{"compound": "almandine (Fe3Al2Si3O12)", "measured": "bulk modulus = 175.7 GPa (almandite garnet, isothermal, ultrasonic)", "method": "r2SCAN+U", "bulk modulus B0 [GPa]": 179}
{"compound": "CrTiS2", "space_group": "P63/mmc", "method": "DFT (r2SCAN)", "bulk modulus B0 [GPa]": 104}
{"compound": "lutetium lead carbide (Lu3PbC)", "space_group": "Pm-3m", "method": "PET-OMAD-S (machine-learned potential)", "bulk modulus B0 [GPa]": 88}
{"compound": "Ta-Ru-Co compound TaRuCo2", "space_group": "P4/mmm", "method": "DFT (PBE)", "bulk modulus B0 [GPa]": 256}
{"compound": "Li-Rh-In compound Li2RhIn", "space_group": "F-43m", "method": "DFT (PBEsol)", "bulk modulus B0 [GPa]": 80}
{"compound": "1T-SnSSe", "system": "biaxial ε∥ = +2%, (0001) plane", "method": "PBE+D3(BJ)", "bulk modulus B0 [GPa]": 33}
{"compound": "Au-Al compound Au4Al", "space_group": "I4/m", "method": "DFT (PBE)", "bulk modulus B0 [GPa]": 126}
{"compound": "LiCl", "space_group": "F-43m", "measured": "LiCl (Fm-3m): bulk modulus = 31.9 GPa (piston volume)", "method": "DFT (PBEsol)", "bulk modulus B0 [GPa]": 26}
{"compound": "Ru-Co-Ni-Al compound RuCoNiAl3", "space_group": "P4mm", "method": "DFT (PBEsol)", "bulk modulus B0 [GPa]": 192}
{"compound": "Al3P2N", "space_group": "P3m1", "method": "PET-OMAD-S (machine-learned potential)", "bulk modulus B0 [GPa]": 99}
{"compound": "ZnTe", "space_group": "F-43m", "measured": "bulk modulus = 51 GPa (cubic ZnS type, mean cation polyhedral modulus, equals crystal's by symmetry)", "method": "DFT (PBEsol)", "bulk modulus B0 [GPa]": 51}
{"compound": "titanium molybdenum boride (TiMo2B6)", "space_group": "R-3m", "method": "DFT (PBEsol)", "bulk modulus B0 [GPa]": 296}
{"compound": "BAlN2", "space_group": "P-4m2", "method": "DFT (PBEsol)", "bulk modulus B0 [GPa]": 267}
{"compound": "CuAl2-type Ta2Ni", "method": "DFT (r2SCAN)", "bulk modulus B0 [GPa]": 231}
{"compound": "potassium yttrium sulfide (KYS2)", "space_group": "R-3m", "method": "PET-OMAD-S (machine-learned potential)", "bulk modulus B0 [GPa]": 44}
{"compound": "wurtzite AlN", "space_group": "P63mc", "system": "at 3 GPa", "measured": "AlN (wurtzite, P63mc) at ambient pressure: bulk modulus = 207.9 GPa", "method": "DFT (PBEsol)", "bulk modulus B0 [GPa]": 214}
{"compound": "calcium cadmium oxide (CaCd3O4)", "space_group": "Pm-3m", "method": "PET-OMAD-S (machine-learned potential)", "bulk modulus B0 [GPa]": 130}
{"compound": "layered LiRhO2", "space_group": "R-3m", "system": "biaxial ε∥ = -1%, (0001) plane", "method": "DFT (PBEsol)", "bulk modulus B0 [GPa]": 137}
{"compound": "TlSbTe2", "space_group": "R-3m", "method": "PET-OMAD-S (machine-learned potential)", "bulk modulus B0 [GPa]": 34}
{"compound": "Ir-Cu compound IrCu", "space_group": "P4/mmm", "method": "DFT-LDA", "bulk modulus B0 [GPa]": 274}
{"compound": "CdS2O7", "space_group": "P-1", "method": "DFT (r2SCAN)", "bulk modulus B0 [GPa]": 14}
{"compound": "delafossite YCuO2", "space_group": "R-3m", "method": "DFT (PBEsol)", "remark": "doubtful: it relaxed to a cell whose proportions differ from the given one's by over 8%", "bulk modulus B0 [GPa]": 129}
{"compound": "rock-salt SrS", "space_group": "Fm-3m", "system": "+1.5% [001]/[110] shear strain", "measured": "unstrained SrS (Fm-3m): bulk modulus = 58 GPa", "method": "DFT (PBEsol)", "bulk modulus B0 [GPa]": 53}
{"compound": "NaCl-type YS", "measured": "bulk modulus = 93 GPa (powder, high-pressure energy-dispersive XRD)", "method": "DFT (PBEsol)", "bulk modulus B0 [GPa]": 104}
{"compound": "IrAgCu2", "space_group": "P3m1", "method": "PET-OMAD-S (machine-learned potential)", "bulk modulus B0 [GPa]": 183}
{"compound": "CaCN2", "space_group": "R-3m", "method": "DFT (PBEsol)", "bulk modulus B0 [GPa]": 75}
{"compound": "Au-In compound AuIn2", "space_group": "Fm-3m", "system": "under 4 GPa pressure", "method": "DFT (PBEsol)", "bulk modulus B0 [GPa]": 94}
{"compound": "Nd3AlTi3O12", "space_group": "P1", "method": "DFT (r2SCAN)", "bulk modulus B0 [GPa]": 186}
{"compound": "aluminum indium gallium nitride (AlIn2Ga9N12)", "space_group": "P31m", "method": "GFN1-xTB (tight binding)", "bulk modulus B0 [GPa]": 95}
{"compound": "tungsten tantalum carbide (WTaC2)", "space_group": "P4/mmm", "method": "DFT (PBE)", "bulk modulus B0 [GPa]": 345}
{"compound": "SrGeTeO6", "space_group": "P312", "method": "DFT (r2SCAN)", "bulk modulus B0 [GPa]": 112}
{"compound": "magnesium cadmium zinc sulfide (MgCdZnS3)", "space_group": "P3m1", "method": "DFT (PBEsol)", "bulk modulus B0 [GPa]": 65}